First-principles data

In the lab, unstrained GaAs (zincblende, F-43m) shows a band gap of 1.42 eV (298 K). GW (G₀W₀@LDA) gives cubic GaAs (-4.5% (111) biaxial strain, out-of-plane dimension fixed) a calculated band gap of 1.32 eV. In experiments on NaMnO2 (C2/m), the ordered moment is 2.92 μB (for Mn). PBE0 gives α-NaMnO₂ a largest atomic moment of 3.29 μB, a magnetisation of 0.00 T and a lead of parallel spins over the best other order of -54 meV per magnetic atom. r²SCAN gives Nb₂O₃ [R3̄c] a density of 6.68 g/cm³. HSE predicts that Cs₃Sn₂Br₉ [P6₃mc] has a calculated band gap of 0.97 eV. r2SCAN+rVV10 predicts that Ba₂LuVO₆ [Fm3̄m] has a magnetic moment of 0.00 μB/atom. r²SCAN gives Zr2MnFe3 [P63/mmc] a density of 7.34 g/cm³, an energy above competing phases of 23 meV/atom, a cohesive energy of 4.94 eV/atom and a states at Fermi level of 0.38 per eV per atom. r2SCAN+rVV10 predicts that PbTaS2 [P63/mmc] has a formation energy of -1.02 eV/atom. r²SCAN gives Zr₄C₂S₃ [R3m] a width of the clear window above the lowest plasmon of 0.21 eV, a width of the hyperbolic range of photon energy of 0.30 eV, a chroma C* of 5, a lightness L* of 68, a redness a* of 5 and a yellowness b* of -2.